formula, space group, system, measured, functional, remark, result
YPd₃ (100) on a copper cadmium germanium selenide (001) substrate, -, -, -, r²SCAN+rVV10, this method failed a lab check: work of separation, work of separation 1.86 J/m²
Se₆Sn₂Te, C2/m, "Sn-site Sb, growth conditions most conducive to defect formation", -, r²SCAN+rVV10 with HSE06 band edges, -, formation energy with Fermi level in mid gap 0.27 eV
zinc thioaluminate (110) on a cubic cadmium sulfide (110) substrate, -, -, -, r²SCAN+rVV10, -, work of separation 0.562 J/m²; shortest distance across 2.25 Å; interface dipole -0.0482 eV
CaGa₃La, Cmcm, -, -, DFT-r2SCAN, -, interband ε2 (0.5 eV) 23; interband ε2 (0.75 eV) 23; interband ε2 (1 eV) 23; interband ε2 (1.25 eV) 21; interband ε2 (1.5 eV) 16; interband ε2 (2 eV) 19
Ba₃CaPt, P4₁, -, -, DFT-r2SCAN, -, states at the Fermi level 0.77 per eV per atom
AlCuIrMg₃Y₃, P-6, -, -, DFT-r2SCAN, -, field gradient Vzz (Cu) 2.10 ×10²¹ V/m²; field gradient's asymmetry (Cu) 0.00; quadrupole coupling size (Cu) 11.2 MHz; highest NQR line (Cu) 5.59 MHz; field gradient Vzz (Al) 1.83 ×10²¹ V/m²; field gradient's asymmetry (Al) 0.00
double perovskite Gd₂O₆TiZn, -, -, -, DFT-r2SCAN, -, Neel temperature 4.7 K; mean field temperature 6.6 K; Curie Weiss temperature -6.3 K; magnon bandwidth 0.52 meV; fastest magnon speed 0.17 km/s
Ni₃Sn₄ (100) on an yttrium oxyfluoride (0001) substrate, -, -, -, r²SCAN+rVV10, -, shortest distance across 2.02 Å; interface dipole 0.77 eV
LiTe₂TlZn, C2/m, -, -, r²SCAN shifted to the HSE06 gap + SOC, -, computed onset above band gap 0.26 eV; onset of direct absorption at 10 per μm 2.31 eV; direct absorption at 589 nm 4.9 per μm; efficiency of an ideal solar cell 0.5 μm thick by direct absorption 21.5 %
beta-Ge3N4, P63/m, -, Ge3N4 (Fd-3m): refractive index = 2.4 (Brillouin scattering combined with laser ultrasonics), r²SCAN+D3(BJ)-ATM, -, lowest optical phonon at the zone centre (negative if imaginary) 112.6 cm⁻¹; mean electronic relative permittivity 4.753; long-wavelength refractive index (mean over directions) 2.180; birefringence (extraordinary less ordinary index) 0.032
Ga₄LaSr, Immm, -, -, DFT-r2SCAN, -, "electrons per atom (filled shells, La 5d) 1.9; band centre from the Fermi level (filled shells, La 5d) -1.86 eV; electrons per atom (filled shells, La 4f) 0.1; band centre from the Fermi level (filled shells, La 4f) -1.34 eV; electrons per atom (filled shells, Ga 4s) 1.0; band centre from the Fermi level (filled shells, Ga 4s) -6.58 eV"
AsSbSe₃, P2₁/c, "wavelength: 430, thickness: 500, diameter: 20, bias: 1.2, gap: HSE06, bands: semilocal", -, "HSE06, with r²SCAN's spin-orbit correction", -, computed band gap in the photodiode 1.67 eV